Crystal & Symmetry & System & Method & Remark & Result & experimental value \\
\hline
CsAt (caesium astatide) & Fm$\bar{3}$m, #225 & - & r2SCAN+rVV10 & - & density ρ 4.74 g/cm³; E$_{hull}$ (compound itself excluded from the hull) 42 meV/atom & - \\
Zr2CuHg & Fm-3m & - & r2SCAN & - & computed band gap 0.0 eV & - \\
WCl4 & P21/c & - & a test of r2SCAN+rVV10's magnetic order (no splitting calculated) & - & average altermagnetic spin splitting (HSE06) 0.000 eV & - \\
Al$_{2}$NbTi & I$\bar{4}$m2, #119 & - & PBEsol & - & mean atomic volume 16 A^3/atom & - \\
Pb2LuTaO6 & R3 & - & PBE & - & magnetic moment per atom 0.0 Bohr magnetons per atom & - \\
Ti$_{2}$CGe MAX phase & - & uniaxial [0001] strain of -1.5% & PBEsol & - & intrinsic resistivity at 300 K 16 μΩ·cm & unstrained Ti2CGe (211 MAX phase, P63/mmc): resistivity = 30 μΩ cm (300 K) \\
LiH$_{4}$BO$_{4}$ (lithium tetrahydroxyborate) & C2, #5 & - & vdW-DF-cx & - & magnetic moment per atom 0.0 Bohr magnetons per atom & - \\
Ba2YAg5S6 & C2/m & - & HSE06 & - & magnetic moment per atom 0.0 Bohr magnetons per atom & - \\
L12 TiPt3 & Pm-3m & - & the RPA on formation and cohesion (on PBE's orbitals) & - & random-phase-approximation (RPA) formation energy -0.89 eV atom⁻¹ & - \\
fluorite ceric oxide & - & at 2 gigapascals & PBEsol & - & lowest optical phonon frequency at Γ (imaginary shown as negative) 288.0 cm⁻¹; one-third of the trace of the high-frequency dielectric tensor 7.781; long-wavelength refractive index n$_{∞}$ averaged over polarisation directions 2.789; refractive index difference n$_{e}$ − n$_{o}$ 0.000 & CeO2 (Fm-3m) at ambient pressure: electronic permittivity = 5.31 (single crystal, transmissivity and reflectivity); CeO2 (cubic, Fm-3m) at ambient pressure: refractive index = 2.2 (at 5000 nm) \\
CuCa$_{2}$N$_{2}$ & I4/mmm, #139 & neutral vacant N site, N-rich limit & r2SCAN & - & formation energy E$_{f}$ 1.0 eV & - \\
Mg3Be & P63/mmc & - & r2SCAN+D4 & doubtful: it includes the strain energy of another functional's geometry & mixing energy relative to Be and Mg in the P63/mmc structure 235.0 meV/atom & - \\